First-principles data

PBEsol predicts that rhombohedral Al6BSb7 (space group R3m) has a theoretical band gap of 0.0 eV.
In the lab, MoTe2 (P63/mmc) shows a volume of 24.96 Å³/atom (diffraction). r²SCAN+D4 predicts that 2H-molybdenum ditelluride has an average volume per atom of 26 Å3/atom.
r²SCAN+rVV10 with HSE06 band edges predicts that Tl on Bi's site in TlBiTe2 (space group R-3m) (remark: further charges may be stable) has a (0/1−) charge transition level above the VBM of 0.06 eV, a (0/1−) charge transition level below the CBM of 0.61 eV, a (1−/2−) charge transition level above the VBM of 0.06 eV and a (1−/2−) charge transition level below the CBM of 0.61 eV.
r²SCAN+rVV10 gives glassy (Ta2O5)0.304(Ga2O3)0.296(TiO2)0.4 (remark: a learned potential made the glass) a dielectric constant (electronic part) of 4.21 and a static dielectric constant (electronic + ionic) of 17.9.
r²SCAN+U predicts that triclinic ZnFeP2O7 (space group P-1) has a critical temperature for antiferromagnetic order of 2.5 K, a mean-field ordering temperature of 9.6 K and a Curie-Weiss temperature θCW of -13 K.
r2SCAN gives orthorhombic MgRuB4 (space group Pbam) a formation energy of -0.2 eV/atom.
r²SCAN+U+rVV10 predicts that monoclinic K2CoBr4 (space group P2_1/m) (remark: has imaginary modes; without LO-TO splitting) has an ω_max(Γ) of 251 cm⁻¹.
r2SCAN predicts that orthorhombic ScTi2Pd2In3 (space group Amm2) has an average volume per atom of 19 Å3/atom.
r²SCAN+U predicts that triclinic manganese(III) carbonate (space group P1) has a theoretical smallest valence-to-conduction band separation at the same k-point of 0.95 eV.
MACE-MPA-0 (machine-learned potential) gives orthorhombic BaYAuTe3 (space group Cmcm) an average volume per atom of 32 Å3/atom.
HSE06 gives trigonal Pd2AuTe3 (space group P-3m1) a theoretical band gap of 0.0 eV.
r²SCAN+rVV10 predicts that amorphous Zn70Sn18In12 oxide (remark: a learned potential made the glass) has a Cahill-Pohl minimum thermal conductivity at 300 K of 0.95 W/m-K, a κ_min (Cahill-Pohl, high-T limit) of 1.1 W/m-K, a longitudinal acoustic velocity of 5.14 km/s and a transverse sound speed cT of 2.54 km/s.
r2SCAN gives LaCuZnP2 (space group P3m1) (remark: signs depend on the cell's orientation) a piezo coefficient d15 of 24.0 pC/N, a piezo coefficient d22 of 1.3 pC/N, a piezo coefficient d31 of -1.1 pC/N and a piezo coefficient d33 of 1.8 pC/N.
r2SCAN gives wurtzite cadmium(II) oxide a DOS effective mass md* of the conduction band of 0.064 m₀, a Nc at 300 K of 4.1e+17 cm^-3, an energy separation between the two lowest conduction bands of 4.26 eV, a hole mass of 1.6 m₀, a density-of-states mass md* for holes of 2.6 m₀ and an effective density of states for holes at T = 300 K of 1e+20 cm^-3.
PET-OMat-S (machine-learned potential) predicts that orthorhombic WPt (space group Pmma) has a wavenumber of the lowest-lying optical phonon at the Brillouin zone centre (negative if imaginary) of 84.25 cm⁻¹.
r²SCAN+D3(BJ)-ATM gives trigonal TiWS2Se2 (space group P-3m1) a formation energy of -1.0 eV/atom.
r2SCAN predicts that an isolated Si impurity in WC-type molybdenum phosphide (remark: it replaces P) has a solution energy at the solubility limit of 0.25 eV and a solute misfit volume of 1.2 Å³ per solute atom.
r2SCAN gives monoclinic MgAgAl4 (space group C2/m) a magnesium electric field gradient (Vzz) of 0.19 ×10²¹ V/m², a ηQ(Mg) of 0.18, a size of the Mg NMR quadrupolar coupling CQ of 0.906 MHz, a highest Mg NQR frequency of 0.270 MHz, a silver electric field gradient (Vzz) of -1.09 ×10²¹ V/m² and a ηQ(Ag) of 0.51.
vdW-DF3-opt2 gives the hexagonal Zr2RuGa3(10-10) surface (space group P6_3/mmc) (13.5 Å thick) (remark: doubtful: it includes the strain energy of another functional's geometry) a surface energy γ of 1.7 J m-2.
r2SCAN predicts that orthorhombic Sr3Rh3Sn (space group Cmcm) has an ε2^inter(3 eV) of 10 and an ε2^inter(5 eV) of 3.5.
PBEsol+DMFT predicts that tetragonal Ti4NbN4 (space group I4/m) has a largest long-lived d-shell local moment in the paramagnetic state of 0.116 μB, a largest instantaneous d-shell moment m_inst of 1.670 μB and a mass enhancement m*/m of 1.164.
r²SCAN+rVV10 with HSE06 band edges gives the TlCl(110) [Pm-3m]/BeSe(110) [F-43m] heterojunction a valence band offset of TlCl with respect to BeSe of -1.50 eV and a conduction band offset of TlCl with respect to BeSe of -2.57 eV.
r²SCAN+rVV10 predicts that C5H8LiNO4 (space group P1) has a nearest-neighbour bond length d(N–H) of 1.03 Å, a nearest-neighbour bond length d(C–H) of 1.09 Å, a nearest-neighbour bond length d(C–O) of 1.24 Å and a nearest-neighbour bond length d(Li–O) of 1.85 Å.
r2SCAN gives orthorhombic Ti3GeO8 (space group C222) (remark: signs depend on the cell's orientation) a r63^ion of -5.62 pm/V, a r41^ion of -4.34 pm/V and a r52^ion of -2.58 pm/V.
r²SCAN+rVV10 gives VHSeS (space group R3m) an effective mass of conduction electrons within the a–b plane of 0.97 m₀ and a c-axis electron effective mass of 1.1 m₀.
r2SCAN gives the 121Sb Mössbauer spectrum of Ag6AuSb (space group P4/mmm) a δ(Sb) relative to InSb of -1.53 mm/s, a Sb quadrupole coupling constant of 2.44 mm/s, an antimony electric field gradient (Vzz) of -5.57 ×10²¹ V/m² and a ηQ(Sb) of 0.00.
HSE06 gives rhombohedral Na3Y3PdO8 (space group R-3m) a theoretical band gap of 3.2 eV.
r²SCAN+U+rVV10 predicts that V3Br8 (space group R-3m) has a N(EF) of 0.58 per eV per atom.
r²SCAN+rVV10 predicts that glassy As24Te8Se68 (remark: a learned potential made the glass) has a dielectric constant (electronic part) of 8.93 and a static dielectric constant (electronic + ionic) of 14.4.
HSE06 + SOC predicts that CB electrons in tetragonal Ag2MgSnTe4 (space group I-4) has a Seebeck coefficient α for a doping density of 1e+18/cm³ at 600 K of -454 μV/K, a Seebeck coefficient α for a doping density of 1e+19/cm³ at 600 K of -275 μV/K, a Seebeck coefficient α for a doping density of 1e+20/cm³ at 600 K of -136 μV/K and a Seebeck coefficient α for a doping density of 1e+21/cm³ at 600 K of -51 μV/K.
HSE06 predicts that monoclinic Ta2MoCO2 (space group Pm) (in the Ta2MoCN2 lattice) has a theoretical band gap of 0.0 eV.
Measurements on Th (Fm-3m) find a volume of 32.86 Å³/atom (diffraction). r²SCAN+rVV10 gives fcc thorium (NSP calculation) an average volume per atom of 31 Å3/atom.